Pd<sub>12</sub>Cu<sub>6</sub>Sb (R-3, No. 148) by r²SCAN => 4d-projected electron count per Pd site in the occupied bands 9.4, palladium 4d band centre (filled states only, Fermi level at zero) -2.65 eV, 3d-projected electron count per Cu site in the occupied bands 9.8, copper 3d band centre (filled states only, Fermi level at zero) -2.12 eV, 5s-projected electron count per Sb site in the occupied bands 1.5, antimony 5s band centre (filled states only, Fermi level at zero) -10.54 eV
Hf3SnS8 (P-3m1) by rVV10 => density of states within about 0.4 eV of the Fermi energy 0.150 states/eV per atom, energy relative to the composition-weighted average of HfS<sub>2</sub> and SnS<sub>2</sub> in their P-3m1 forms 43.84 meV/atom
Sr4RhBr3 (P2/c) by r²SCAN+rVV10 => density of electronic states at ε<sub>F</sub> 0.22 per eV per atom
brannerite-type CuV2O6 (C2/m) by r²SCAN+U => largest sphere-integrated spin magnetic moment 0.72 μB; vs expt.: CuV2O6 (triclinic, P-1): ordered moment 0.7 μB (for Cu, 0 K, powder neutron diffraction with NMR extrapolation)